DFT results

crystal & space group & system & functional & cell volume per atom [Å3/atom] & measured \\
\hline
tetragonal CeC$_{2}$ & I4/mmm, No. 139 & - & DFT (r2SCAN) & 15.5 & volume 16.21 Å³/atom (diffraction) \\
CaIn$_{2}$O$_{4}$ & Cmcm, No. 63 & (100) plane strained biaxially by +1.5% & DFT (PBEsol) & 12.9 & - \\